## Ag4 Pt3 in R3, neutral Pt on the Ag site (PtAg) (site 1 of 2), 28-atom cell
PBEsol results
electronic density of states near the Fermi level (within about 0.4 eV): 0.699 states/eV per atom

## Ti3InN2 in P63/mmc, neutral In vacancy, 48-atom cell
HSE06 results
electronic density of states near the Fermi level (within about 0.4 eV): 0.423 states/eV per atom

## Fe1 O4 Sr2 in I4/mmm, spins up-up-down-down
PBEsol results
electronic density of states near the Fermi level (within about 0.4 eV): 0.325 states/eV per atom
highest spin magnetic moment among all atomic sites: 2.795 μ_B
measured: Fe1 O4 Sr2 (I4/mmm): ordered moment = 3.5 μB (for Fe, the largest in a cycloid that falls to 1.9 μB, at 1.8 K, by neutron diffraction, on a powder)

## ordered Ba₀.₅Ca₁.₅Rh₃Cu in R3m, -3.6% uniaxial strain along [0001]
r2SCAN results
electronic density of states near the Fermi level (within about 0.4 eV): 0.837 states/eV per atom
strain energy: 9.775 meV/atom
stress along the uniaxial loading direction (positive for tension): -4.983 GPa

## Mg4Bi3 in I-43d, neutral Mg vacancy, 28-atom cell
HSE06 results
electronic density of states near the Fermi level (within about 0.4 eV): 0.508 states/eV per atom

## N1 O1 Ti2 in P6̄2m, 1 + 1 superlattice
r2SCAN results
electronic density of states near the Fermi level (within about 0.4 eV): 0.535 states/eV per atom

## Cu1 Pt2 Zn1 in P4/mmm, Cd substituting for Zn (CdZn), 1 in 8
HSE06 results
remark: doubtful: the average over energy may be far from the value at the Fermi level itself, and can even change the other way
electronic density of states near the Fermi level (within about 0.4 eV): 0.288 states/eV per atom

## ZrPdSn in Pnma
HSE06 results
electronic density of states near the Fermi level (within about 0.4 eV): 0.540 states/eV per atom